Values from experiment

- Na10YbSn12 (I-43m, 46 atoms per cell, diffraction): cell volume V (experimental) 1396 Å³, or 30.35 Å³ per atom
- GaAgSe2 (I-42d, Z = 4, diffraction): cell volume V (experimental) 388.2 Å³, or 24.26 Å³ per atom
- BaGa2As2 (P21/c, 20 atoms per cell, 200 K, diffraction): cell volume V (experimental) 512.4 Å³, or 25.62 Å³ per atom
- RhAl (CsCl type, Pm-3m, 2 atoms per cell): cell volume V (experimental) 26.73 Å³, or 13.37 Å³ per atom
- KNO3 (R3m, hexagonal axes, Z = 3, single crystal, 298 K, single-crystal X-ray diffraction): cell volume V (experimental) 233 Å³, or 15.53 Å³ per atom
- Th3Sb4 (I-43d, Z = 4): cell volume V (experimental) 821.6 Å³, or 29.34 Å³ per atom
- MgFe2P2H18O18 (P-1, 41 atoms per cell, diffraction): cell volume V (experimental) 351.6 Å³, or 8.58 Å³ per atom
- Tm (hcp, P63/mmc, 2 atoms per cell, 293 K): cell volume V (experimental) 60.16 Å³, or 30.08 Å³ per atom